Computed values

When MgAgGa (Pmma) is calculated with DFT-r2SCAN, the E_hull is 35 meV per atom, the E_coh is 2.59 eV atom⁻¹, the total DOS at the Fermi energy is 0.30 per eV per atom, the bare Sommerfeld coefficient is 2.13 mJ/(mol K²) and the mass density is 6.17 g cm⁻³.
We ran r²SCAN+U on InTiF6 (P-1, no. 2) and found that its vibrational entropy S_vib at T = 50 K is 18.4 J/(mol K), its vibrational entropy S_vib at T = 100 K is 60.0 J/(mol K), its vibrational entropy S_vib at T = 200 K is 140.0 J/(mol K), its vibrational entropy S_vib at T = 298 K is 203.2 J/(mol K), its vibrational entropy S_vib at T = 600 K is 329.6 J/(mol K) and its vibrational entropy S_vib at T = 1000 K is 428.8 J/(mol K).
We ran DFT-r2SCAN on HfCoGe (Pnma, no. 62) and found that its E_hull is 0.0 meV per atom, its E_coh is 5.62 eV atom⁻¹, its total DOS at the Fermi energy is 0.41 per eV per atom, its bare Sommerfeld coefficient is 2.88 mJ/(mol K²), its mass density is 11.35 g cm⁻³ and its DFT+SOC formation energy is -0.631 eV atom⁻¹.
We ran PBEsol+DMFT on HfVNi2Ge2 (Pmm2, no. 25) (2 + 2 superlattice) and found that its electronic specific heat coefficient Cel/T is 16.944 mJ/(mol K²).
When Ir2ZrSn (P6_3/mmc, no. 194) is calculated with DFT-r2SCAN, the E_hull is 86 meV per atom, the E_coh is 6.47 eV atom⁻¹, the total DOS at the Fermi energy is 0.61 per eV per atom, the bare Sommerfeld coefficient is 5.72 mJ/(mol K²), the mass density is 13.54 g cm⁻³ and the DFT+SOC formation energy is -0.654 eV atom⁻¹.
When BaTiP2 (Pnma, no. 62) is calculated with PET-MAD, harmonic, on a structure that the potential relaxed and DFT didn't, the ω_upper/ω_lower of the lowest phonon gap (MLIP, 1 if none) is 1.07, the ZPE (MLIP) is 36.2 meV per atom and the S_vib (298 K, MLIP) is 127.2 J/(mol K).
We ran DFT-r2SCAN on Ta6V3Co3C2 (Imm2, no. 44) and found that its E_hull is 10 meV per atom, its E_coh is 6.91 eV atom⁻¹, its total DOS at the Fermi energy is 0.63 per eV per atom, its bare Sommerfeld coefficient is 20.9 mJ/(mol K²), its mass density is 12.64 g cm⁻³ and its DFT+SOC formation energy is -0.403 eV atom⁻¹.
We ran DFT-r2SCAN on Y4Zn (C2/m, no. 12) and found that its E_hull is 26 meV per atom, its E_coh is 3.73 eV atom⁻¹, its total DOS at the Fermi energy is 0.82 per eV per atom, its bare Sommerfeld coefficient is 9.70 mJ/(mol K²) and its mass density is 4.78 g cm⁻³.
When Y4ZnInO (Cmcm) is calculated with DFT-r2SCAN, the E_hull is 93 meV per atom, the E_coh is 4.47 eV atom⁻¹, the total DOS at the Fermi energy is 0.45 per eV per atom, the bare Sommerfeld coefficient is 7.42 mJ/(mol K²) and the mass density is 5.45 g cm⁻³.
We ran PBEsol+DMFT on Fe4Ni3 (I4/mmm, no. 139) (-3.6% uniaxial strain along [001]) and found that its electronic specific heat coefficient Cel/T is 132.65 mJ/(mol K²).
When ScTiCu4In2 (P4/mmm) is calculated with PBEsol+DMFT, the electronic specific heat coefficient Cel/T is 19.944 mJ/(mol K²).
When Nb12In3Sn (Pmmm, no. 47) is calculated with DFT-r2SCAN, the E_hull is 27 meV per atom, the E_coh is 5.57 eV atom⁻¹, the total DOS at the Fermi energy is 1.49 per eV per atom, the bare Sommerfeld coefficient is 56.3 mJ/(mol K²), the mass density is 8.77 g cm⁻³ and the DFT+SOC formation energy is -0.096 eV atom⁻¹.
When Sc5Cu4Zn (P4/mmm, no. 123) is calculated with DFT-r2SCAN, the E_hull is 1 meV per atom, the E_coh is 4.01 eV atom⁻¹, the total DOS at the Fermi energy is 0.64 per eV per atom, the bare Sommerfeld coefficient is 15.1 mJ/(mol K²) and the mass density is 5.24 g cm⁻³.
When CaAu2Ge (Pnma, no. 62) is calculated with DFT-r2SCAN, the E_hull is 37 meV per atom, the E_coh is 3.79 eV atom⁻¹, the total DOS at the Fermi energy is 0.44 per eV per atom, the bare Sommerfeld coefficient is 4.12 mJ/(mol K²), the mass density is 10.42 g cm⁻³ and the DFT+SOC formation energy is -0.597 eV atom⁻¹.
When NiAl5 (C2/m) is calculated with PBEsol+DMFT, the electronic specific heat coefficient Cel/T is 5.922 mJ/(mol K²).
When L12 Ni3Ge (Pm-3m, no. 221) is calculated with r²SCAN, harmonic, the band-edge frequency ratio f_upper/f_lower of the first phononic bandgap calculated with r2SCAN (1 if no gap exists) is 1, the r2SCAN ZPE is 36.0 meV per atom and the vibrational entropy S_vib at 298 K (r2SCAN) is 115.6 J/(mol K).
Measurements on SrRuO3 (Pnma) find a Sommerfeld coefficient of 33 mJ/(mol K²). Measurements on SrRuO3 (orthorhombic, Pnma) find a density of 6.484 g/cm³. We ran DFT-r2SCAN on SrRuO3 (I4/mcm, no. 140) and found that its E_hull is 6 meV per atom, its E_coh is 5.37 eV atom⁻¹, its total DOS at the Fermi energy is 0.22 per eV per atom, its bare Sommerfeld coefficient is 2.65 mJ/(mol K²) and its mass density is 6.48 g cm⁻³.
When K2CdSb(SH)S3 (P-1) is calculated with r²SCAN+rVV10, the constant-volume heat capacity at 50 K is 81.0 J/(mol K), the constant-volume heat capacity at 100 K is 138.6 J/(mol K), the constant-volume heat capacity at 200 K is 184.5 J/(mol K), the constant-volume heat capacity at 298 K is 199.8 J/(mol K), the constant-volume heat capacity at 600 K is 212.4 J/(mol K) and the constant-volume heat capacity at 1000 K is 217.8 J/(mol K).
When Ag4Zn (I4/m) is calculated with r²SCAN, quasi-harmonic to first order, at constant pressure, with the electrons' part, if any, the r2SCAN isobaric heat capacity at 300 K is 129.0 J/(mol K).
When ordered Sn0.5Ge0.5Se (Pmc2_1, no. 26) is calculated with r²SCAN+rVV10, the vibrational entropy S_vib at T = 50 K is 15.2 J/(mol K), the vibrational entropy S_vib at T = 100 K is 36.6 J/(mol K), the vibrational entropy S_vib at T = 200 K is 66.4 J/(mol K), the vibrational entropy S_vib at T = 298 K is 85.4 J/(mol K), the vibrational entropy S_vib at T = 600 K is 119.8 J/(mol K) and the vibrational entropy S_vib at T = 1000 K is 145.0 J/(mol K).
In experiments on CaIrO3 (Cmcm), the highest zone-centre phonon is 712 cm⁻¹ (powder, Raman spectroscopy). We ran r²SCAN, harmonic on post-perovskite CaIrO3 and found that its vibrational entropy S_vib at 298 K (r2SCAN) is 92.5 J/(mol K), its ω_max(Γ) (r2SCAN, no LO-TO splitting) is 650 cm^-1, its wavenumber of the largest imaginary mode at the r²SCAN level (written as negative, 0 if absent) is 0 cm^-1, its r2SCAN-calculated lowest optical vibrational frequency at Γ (minus sign for imaginary modes) is 89 cm^-1, its first moment of the normalized r2SCAN phonon density of states is 353 cm^-1 and its r2SCAN ZPE is 65.6 meV per atom.
We ran r²SCAN+rVV10 on Ba2Pd4AgBi3 (P-4m2) and found that its E_hull is 10 meV per atom, its E_coh is 3.93 eV atom⁻¹, its total DOS at the Fermi energy is 0.48 per eV per atom, its bare Sommerfeld coefficient is 11.2 mJ/(mol K²), its mass density is 9.53 g cm⁻³ and its DFT+SOC formation energy is -0.593 eV atom⁻¹.
Experimentally, GaO(OH) (Pnma) has a standard entropy of 51.6 J/(mol K) (298.15 K, low-temperature heat capacity calorimetry). When beta-GaO(OH) (Pmn21) is calculated with DFT-r2SCAN, the vibrational entropy S_vib at T = 50 K is 1.6 J/(mol K), the vibrational entropy S_vib at T = 100 K is 8.8 J/(mol K), the vibrational entropy S_vib at T = 200 K is 29.6 J/(mol K), the vibrational entropy S_vib at T = 298 K is 50.0 J/(mol K), the vibrational entropy S_vib at T = 600 K is 98.0 J/(mol K) and the vibrational entropy S_vib at T = 1000 K is 140.4 J/(mol K).
We ran DFT-r2SCAN on Ti7V6 (R-3m, no. 166) and found that its E_hull is 152 meV per atom, its E_coh is 4.54 eV atom⁻¹, its total DOS at the Fermi energy is 1.49 per eV per atom, its bare Sommerfeld coefficient is 45.6 mJ/(mol K²) and its mass density is 5.27 g cm⁻³.
When YRuGa4 (Pmma) is calculated with DFT-r2SCAN, the E_hull is 48 meV per atom, the E_coh is 4.19 eV atom⁻¹, the total DOS at the Fermi energy is 0.30 per eV per atom, the bare Sommerfeld coefficient is 4.32 mJ/(mol K²) and the mass density is 7.30 g cm⁻³.
When Sr2Pt4Zn5 (Fmmm, no. 69) is calculated with DFT-r2SCAN, the E_hull is 49 meV per atom, the E_coh is 3.74 eV atom⁻¹, the total DOS at the Fermi energy is 0.22 per eV per atom, the bare Sommerfeld coefficient is 5.6 mJ/(mol K²), the mass density is 9.95 g cm⁻³ and the DFT+SOC formation energy is -0.644 eV atom⁻¹.
When Pd7Cu4Zn (P-3m1, no. 164) is calculated with DFT-r2SCAN, the E_hull is 40 meV per atom, the E_coh is 3.99 eV atom⁻¹, the total DOS at the Fermi energy is 0.38 per eV per atom, the bare Sommerfeld coefficient is 10.8 mJ/(mol K²) and the mass density is 10.76 g cm⁻³.
We ran DFT-r2SCAN on trirutile ZnSb2O6 and found that its vibrational entropy S_vib at T = 50 K is 7.2 J/(mol K), its vibrational entropy S_vib at T = 100 K is 33.3 J/(mol K), its vibrational entropy S_vib at T = 200 K is 98.1 J/(mol K), its vibrational entropy S_vib at T = 298 K is 156.6 J/(mol K), its vibrational entropy S_vib at T = 600 K is 288.0 J/(mol K) and its vibrational entropy S_vib at T = 1000 K is 396.0 J/(mol K).
When Y3Co4Ni2 (P-6m2, no. 187) is calculated with DFT-r2SCAN, the E_hull is 75 meV per atom, the E_coh is 4.66 eV atom⁻¹, the total DOS at the Fermi energy is 0.67 per eV per atom, the bare Sommerfeld coefficient is 14.31 mJ/(mol K²) and the mass density is 6.55 g cm⁻³.
We ran DFT-r2SCAN on Nb2RhGa3 (P6_3/mmc, no. 194) and found that its E_hull is 0.0 meV per atom, its E_coh is 5.00 eV atom⁻¹, its total DOS at the Fermi energy is 0.47 per eV per atom, its bare Sommerfeld coefficient is 6.66 mJ/(mol K²) and its mass density is 9.05 g cm⁻³.
When TaNb3In (C2/m, no. 12) is calculated with DFT-r2SCAN, the E_hull is 57 meV per atom, the E_coh is 5.94 eV atom⁻¹, the total DOS at the Fermi energy is 0.99 per eV per atom, the bare Sommerfeld coefficient is 11.65 mJ/(mol K²), the mass density is 10.18 g cm⁻³ and the DFT+SOC formation energy is -0.016 eV atom⁻¹.
We ran r²SCAN+rVV10 on Sr2MgPd4Bi3 (P-4m2, no. 115) and found that its E_hull is 51 meV per atom, its E_coh is 3.77 eV atom⁻¹, its total DOS at the Fermi energy is 0.44 per eV per atom, its bare Sommerfeld coefficient is 10.3 mJ/(mol K²), its mass density is 8.62 g cm⁻³ and its DFT+SOC formation energy is -0.621 eV atom⁻¹.